Computed values

hybrid DFT (HSE06) run on Ag2TeO3 [P2_1/c] finished: cell volume per atom = 16.1 Å³/atom [experiment: volume = 15.13 Å³/atom (diffraction)]
DFT (r2SCAN) run on Ti3AuH3 [Pm-3n] finished: cell volume per atom = 10.4 Å³/atom